Crystal & Symmetry & System & Functional & Remark & Result & lab value \\
\hline
Ti3Ir2NiAl3 & P-62m & Sn substituting for Al, 1 in 9 & r2SCAN & - & energy of substitution 0.7 eV & - \\
C10Br8 & P2_1/c & - & rVV10 & - & V/N 21 Å³ per atom & C10Br8 (Pbcn): volume 20.44 Å³/atom (100 K, diffraction) \\
Pt2Ni2CuRu3 & Fmmm & ε_biax = +2% in the (001) plane, all other strains zero & PBEsol & - & mean NN distance 2.647 Å; shortest Ru–neighbor distance in the first coordination shell 2.647 Å; maximum distance from Ru to its first-shell neighbors 2.685 Å & - \\
Li2CdNpF8 & I-4 & - & r2SCAN & - & heat of formation -3.4 eV per atom & - \\
HfSe2Cl12 & Fdd2 & - & r2SCAN+rVV10 & - & electron DOS effective mass 11 m₀; conduction-band effective DOS at room temperature 8.9e+20 per cm³; energy separation to the next conduction band 0.00 eV; hole effective mass 7.4 m₀; hole DOS mass m_dh 5.0 m₀; effective valence band density of states (300 K) 2.8e+20 per cm³ & - \\
BiTa7O19 & P-6c2 & - & r2SCAN & - & root-mean-square displacement of Bi along one axis at 0 K 0.037 Å; root-mean-square displacement of Ta along one axis at 0 K 0.028 Å; root-mean-square displacement of O along one axis at 0 K 0.056 Å & - \\
chalcopyrite CuBS2(101) deposited on orthorhombic perovskite GdGaO3(100) & - & - & r2SCAN+rVV10 & - & work of separation 1.11 J/m2; d_min (film–substrate) 1.95 Å; interfacial dipole shift 0.61 eV & - \\
RbLiNpBr6 & P-31c & - & r2SCAN+U & - & distance to the convex hull 16 meV per atom; theoretical density 3.96 g/cm³ & - \\
SrAgGa2Si & Imm2 & - & r2SCAN & - & bulk modulus 66 GPa & - \\
Pb3Sn2SSe4 & R3m & biaxial ε_∥ = -3%, (0001) plane & r2SCAN & - & energy relative to the unstrained structure 12.98 meV per atom; direction-averaged in-plane stress σ_ip (positive for tension) -2.482 GPa & - \\
KCu2NbSe4 & Pm & Cd substituting for Cu (site 2 of 2), 1 in 8 & r2SCAN50 & doubtful & calculated largest gap near E_F 3.592 eV & - \\
Pnma NiGe(101) on Fm-3m ThO2(111) & - & - & r2SCAN+rVV10 with HSE06 band edges & this method failed a lab check: a barrier's change between two metals on one substrate & φ_Bn 2.62 eV; φ_Bp 3.41 eV & - \\
CrHfF6 & I4/mmm & - & r2SCAN+U & - & average electron effective mass 2.00 m₀ & - \\
VCr4Sb5 & P6_3/mmc & - & r2SCAN & - & V/N 21 Å³ per atom & - \\
Zr3PdPt2Zn3In3 & Imm2 & at a pressure of 10 GPa & r2SCAN & - & frequency of the lowest Γ-point optical mode (negative values denote imaginary frequencies) 37.92 1/cm & - \\
V4InGaN2 & P-6m2 & - & r2SCAN & - & plasma energy 2.92 eV; Fermi-surface rms average of v_F 2.70 ×10⁵ m/s; ρ_0 × λ 16.3 ×10⁻¹⁶ Ω m²; lowest plasma frequency ω_p 0.86 eV; maximum plasma energy ħω_p 3.53 eV; resistivity–mean free path product along the best axis 11.2 ×10⁻¹⁶ Ω m² & - \\
B1 titanium monocarbide & - & under uniaxial strain of +2% in the [111] direction, other dimensions fixed & PET-MAD-S 1.6 (machine-learned potential) & - & frequency of the lowest Γ-point optical mode (negative values denote imaginary frequencies) 446.8 1/cm & - \\
K3DyHo2O6 & C2/m & - & r2SCAN & 4f levels left out & distance to the convex hull 0.0 meV per atom; theoretical density 6.17 g/cm³ & - \\
HgSiF6 & R-3 & - & r2SCAN & - & EFG asymmetry parameter η at the Si site 0.00; fluorine electric field gradient (V_zz) 13.4 ×10²¹ V/m²; EFG asymmetry parameter η at the F site 0.32 & - \\
V4Mn3Ni & Pmmm & - & r2SCAN & - & interband part of Im ε(ω) at a photon energy of 3 eV 21; interband part of Im ε(ω) at a photon energy of 5 eV 10 & - \\
La2STe2 & Cmc21 & - & PBEsol & - & V/N 32 Å³ per atom & - \\
SrNiP2 & Cmcm & - & r2SCAN & - & plasma energy 3.86 eV; Fermi-surface rms average of v_F 5.37 ×10⁵ m/s; ρ_0 × λ 19.8 ×10⁻¹⁶ Ω m²; lowest plasma frequency ω_p 2.28 eV; maximum plasma energy ħω_p 4.98 eV; resistivity–mean free path product along the best axis 13.9 ×10⁻¹⁶ Ω m² & - \\
Sc in place of Ti at the interface of C54-TiSi2(311) on Si(111) & - & 0.43×10¹⁴ per cm² & r2SCAN & an idealized interface; this method failed its lab check & ΔΦ_Bn (doped − undoped) -0.02 eV & - \\
KNaV4O9·2H2O & C2/c & - & r2SCAN+U & - & average Bader volume of K 19.2 Å³; average Bader volume of Na 8.6 Å³; average Bader volume of V 8.2 Å³; average Bader volume of O 17.4 Å³; average Bader volume of H 2.3 Å³ & - \\
YAgAl & P-6m2 & - & r2SCAN+SOC & - & DOS near E_F (about ±0.4 eV) 0.517 states/eV per atom & - \\
anti-ThCr2Si2-type Gd2BiO2 & - & - & PBEsol & - & electronic mean free path λ at room temperature weighted by contribution to the current 5.1 nm; absolute spin polarisation of the current 0.0 % & - \\
Cu4Au2Al & I4/mmm & - & r2SCAN & - & plasma energy 6.26 eV; Fermi-surface rms average of v_F 8.89 ×10⁵ m/s; ρ_0 × λ 11.7 ×10⁻¹⁶ Ω m²; lowest plasma frequency ω_p 5.90 eV; maximum plasma energy ħω_p 6.43 eV; resistivity–mean free path product along the best axis 11.3 ×10⁻¹⁶ Ω m² & - \\
CrAgAl2 & Pmma & - & r2SCAN & - & heat of formation -0.1 eV per atom & - \\
Y3Ru3Ga & Cmcm & - & r2SCAN & - & plasma energy 2.67 eV; Fermi-surface rms average of v_F 3.14 ×10⁵ m/s; ρ_0 × λ 23.2 ×10⁻¹⁶ Ω m²; lowest plasma frequency ω_p 2.41 eV; maximum plasma energy ħω_p 2.88 eV; resistivity–mean free path product along the best axis 17.8 ×10⁻¹⁶ Ω m² & - \\
Mg2FeRh3 & P4/mmm & - & r2SCAN & - & bulk modulus 150 GPa & - \\
Na3Tl3GeI8 & R-3m & - & r2SCAN+rVV10 & - & thallium 6s occupation number per atom 2.0; centre of gravity of the occupied Tl 6s states with respect to the top of the valence band -4.12 eV; thallium 6p occupation number per atom 0.9; germanium 4s occupation number per atom 2.0; centre of gravity of the occupied Ge 4s states with respect to the top of the valence band -6.48 eV; germanium 4p occupation number per atom 1.8 & - \\
O'3-sodium nickelate & - & - & HSE06+D3 & - & spin magnetic moment μ_S on the nickel atom 0.86 μB & ordered moment 1 μB (monoclinic Jahn-Teller distorted layered structure, powder, for Ni, neutron diffraction) \\